Argon (Ar) has no positive electron affinity: its atomic anion is unbound. The electron affinity of cadmium (Cd) is not positive, as its atom forms no stable anion. The electron affinity of platinum (Pt) is 2.13 eV. The element tantalum (Ta) has an electron affinity of 0.33 eV. The element germanium (Ge) has an electron affinity of 1.23 eV. Tables give the electron affinity of palladium (Pd) as 0.56 eV.